DFT-HSE06 run on zincblende boron arsenide, migration of the phosphorus interstitial, -1 charge state (remark: this method missed its lab check) finished: activation energy for 3D migration = 1.72 eV
DFT-r2SCAN run on Mg2PdAl6 in P-3m1 (remark: metallic, and in good metals electrons carry most of the heat) finished: K/μ = 3.87, longitudinal elastic wave velocity (v_l) = 5.81 km/s, shear-wave speed c_s = 2.55 km/s, mean sound velocity v_m = 2.87 km/s, Debye temperature θ_D = 327 K, κ_min = 0.89 W m⁻¹ K⁻¹
DFT-r2SCAN run on Hf2TaInC in P4/mmm finished: atomic volume = 17.6 A^3/atom
DFT-r2SCAN run on ScIn3S6 in P21/m, absolute temperature 300 K finished: 50% thermal conductivity accumulation frequency = 39 1/cm, 90% thermal conductivity accumulation frequency = 127 1/cm
DFT-r2SCAN run on SrAu2 in Imma finished: atomic volume = 24.7 A^3/atom [experiment: volume = 24.15 Å³/atom (diffraction)]
DFT-r2SCAN run on Mg2PdO4 in Cmmm, S substituting for O (4-fold site), 6.25% S finished: calculated max. energy gap near E_F = 1.624 eV, calculated occupied-unoccupied gap = 1.624 eV
PBEsol+DMFT run on AuCd-type MoIr, uniaxial strain ∥ [001]: -2% finished: largest local d moment surviving at long times in the paramagnet = 0.114 μ_B, highest instantaneous on-site magnetic moment of the d electrons = 1.760 μ_B, mass enhancement m*/m = 1.074
r²SCAN+rVV10 run on C4H10CaN2O10 in C2/c finished: bulk elastic modulus = 29 GPa